With PBE, we obtain for B1 lithium fluoride a shear modulus (VRH average) of 46.75 GPa, a polycrystalline Young's modulus (Hill) of 113.9 GPa, a C11 of 109.9 GPa, a C12 of 46.09 GPa, a C44 of 60.38 GPa and a Poisson's ratio (Voigt–Reuss–Hill average) of 0.218. When it is measured, the shear modulus is 45 GPa, the Young's modulus is 116 GPa (cubic, polycrystal, 293 K, isotropic average from single-crystal data), the C11 is 111 GPa (cubic, single crystal, 298 K), the C12 is 47.6 GPa (NaCl structure, single crystal, 298 K, adiabatic, ultrasonic), the C44 is 63.6 GPa (single crystal) and the Poisson's ratio is 0.216 (isotropic average of measured elastic constants).

With r2SCAN, we obtain for Na₄Cr₂O₈·3H₂O (space group Fdd2, No. 43) a high-frequency dielectric constant of 2.63, a lowest zone-center optical phonon frequency of 49 cm-1, a highest phonon frequency at Γ with the non-analytical term correction of 3588 cm-1 and a mean polar phonon frequency of 147 cm-1.

Calculations on cuprous oxide (space group Pn3̄m, No. 224) (at 4 gigapascals) with PW91 yield a calculated electronic band gap of 0.63 eV. In experiments on Cu2O (Pn-3m) at ambient pressure, the band gap is 2.16 eV.

With PET-OMAD-S (machine-learned potential), we obtain for hafnium nickel tin half-Heusler ((001)-plane biaxial strain: +1.2%) an E(ε) − E(0) of 4.288 meV per atom and a mean in-plane stress σ∥ (positive = tensile) of 3.052 GPa.

Calculations on ScAl₃O₆ (space group Cm, No. 8) with PBEsol (remark: doubtful) yield an average electron effective mass of 1.56 m₀.

Calculations on Mn₂CrI₆ (space group Pnnm, No. 58) (element: Cr) with r2SCAN+U+V yield an average Hubbard interaction ⟨U⟩ by the linear-response (LR) method at the r2SCAN level of 5.17 eV and an average metal–ligand intersite Hubbard V from linear response (r2SCAN) of 0.07 eV.

With HSE06@PBE, we obtain for beryllium telluride (space group F4̄3m, No. 216) ((001)-plane biaxial strain: +2.25%) a calculated electronic band gap of 2.31 eV. When unstrained BeTe (F-43m) is measured, the band gap is 2.8 eV.

Calculations on CdIn₂GeO₆ (space group P6̄m2, No. 187) with LAK yield a mean atomic volume of 13.5 Å³ per atom.

With r2SCAN, we obtain for ZrSiSe (space group P4/nmm) an average interband ε2 from 800 to 2500 nm of 22.3, a mean absorption cross section per unit volume of a small sphere in water at wavelengths from 700 to 1350 nm of 7.3 μm² per μm³ and a mean absorption cross section per unit volume of a small sphere in water at wavelengths from 400 to 700 nm of 10.9 μm² per μm³.

With PBE force theorem, we obtain for MnFe2Au (space group P4mm) (transition: Néel) a θCW (magnetic force theorem) of 804 K, an energy width of the spin-wave dispersion within the force-theorem approach of 527 meV and a spin-wave velocity c from force-theorem calculations of 12.7 km s⁻¹.

With PBEsol with the coupling to phonons, we obtain for BaPdTlBi (space group Cmcm, No. 63) a Sommerfeld constant γ of 8.82 mJ/(mol K²).

Calculations on Ca2RuH6 (space group Fm-3m) with HSE06 yield a calculated electronic band gap of 3.91 eV.

Calculations on InW (space group Pm3̄m, No. 221) with PW91 yield a mean atomic volume of 18.2 Å³ per atom.

With r2SCAN, we obtain for Tl₃SiTe₃ (space group R3̄, No. 148) a mean atomic volume of 35.1 Å³ per atom.

With r2SCAN+rVV10, we obtain for Rb₃AgAu₂Bi₂ (space group C2/m, No. 12) a modulus of rigidity (G) of 10 GPa and a Young's modulus of 25 GPa.

With r2SCAN, we obtain for orthorhombic strontium stannate (space group Pnma, No. 62) a crystal density of 6.37 g cm⁻³, an energy relative to competing phases of -39 meV per atom and a cohesion energy of 5.20 eV atom⁻¹. Experiment gives it a density of 6.434 g/cm³ (perovskite, from unit-cell volume).

With r2SCAN, we obtain for PrAg₂Zn (space group Fm3̄m, No. 225) a mean atomic volume of 21.3 Å³ per atom.

With r2SCAN, we obtain for MnNi₂Ir (space group P4/mmm, No. 123) a calculated electronic band gap of 0.00 eV.

With r2SCAN, we obtain for U₃Co₂Ga₃ (space group Cmcm, No. 63) a crystal density of 11.35 g cm⁻³, an energy relative to competing phases of 164 meV per atom, a cohesion energy of 4.45 eV atom⁻¹ and a DOS at EF of 1.07 per eV per atom.

Calculations on Hf₂MoB₂ (space group P4/mbm, No. 127) with r2SCAN yield an enthalpy of formation of -0.67 eV atom⁻¹.

Calculations on phosphorus pentoxide (space group Fdd2, No. 43) with r2SCAN yield a high-frequency dielectric constant of 2.48.

With PET-OMAD-S (machine-learned potential), we obtain for Ga₂AlP₂Sb (space group I4̄m2, No. 119) a mean atomic volume of 22.8 Å³ per atom.

Calculations on CH₅PO (space group P2₁/m, No. 11) with r2SCAN+D4 yield a mean atomic volume of 9.4 Å³ per atom.

With PBEsol, we obtain for NbWC (space group P4/nmm, No. 129) a lowest optical-branch frequency at the BZ center (negative for an imaginary mode) of 109.7 cm-1, a basal-plane resistivity due to electron-phonon scattering at 300 K of 25.89 uOhm cm, a ρc (phonon-limited, 300 K) of 22.36 uOhm cm, a λe-ph of 0.894 and a mean free path of electrons at 300 K of 4.140 nm.

Calculations on CuBr, doped with 10^16 cm⁻³ Na, grown at 350 °C with anion share 0.7 with VASP (PBEsol with hybrid band edges) yield a log10 p (cm^-3) of 16.05, an acceptor ionisation energy of 0.238 eV, a log10 of the compensating charge density in cm⁻³ of 20.02, a log10 dopant solubility [cm^-3] of 18.95 and a dopant chemical potential relative to saturation of -0.364 eV.

Calculations on ordered AlP₀.₂₅As₀.₇₅ (space group I4̄2m, No. 121) with PBEsol yield a lowest optical-branch frequency at the BZ center (negative for an imaginary mode) of 99.01 cm-1, a mean high-frequency relative permittivity of 9.223, an orientation-averaged phonon thermal conductivity at 300 K of 43.76 W/mK, a κph(300 K) perpendicular to the c axis of 45.16 W/mK, a κL,c(300 K) of 40.96 W/mK and an orientation-averaged phonon thermal conductivity at 300 K for isotopically pure material of 43.76 W/mK.

Calculations on CeOs4B4 (space group P42/nmc) with PBE yield a crystal density of 14.36 g cm⁻³, an energy relative to competing phases of 96 meV per atom, a cohesion energy of 7.32 eV atom⁻¹ and a DOS at EF of 0.30 per eV per atom.

With r2SCAN, we obtain for Ta2Ni2Os (space group I4/mmm) a bulk modulus B of 270 GPa.

Calculations on Li2Pt(OH)6 (space group P-3) with r2SCAN+D4 yield a crystal density of 4.70 g cm⁻³ and an energy relative to competing phases of -2 meV per atom.

Calculations on EuMg₂F₆ (space group Fm3̄m, No. 225) with r2SCAN yield a crystal density of 4.41 g cm⁻³ and a cohesion energy of 5.06 eV atom⁻¹.

Calculations on SnZnO₂ (space group I4̄2d, No. 122) with AM05 (remark: doubtful: it includes the strain energy of another functional's geometry) yield an enthalpy of formation of -1.09 eV atom⁻¹.

With r2SCAN, we obtain for LaNiNH (space group Pmmm) a magnetic moment per atom of 0.00 μ_B/atom.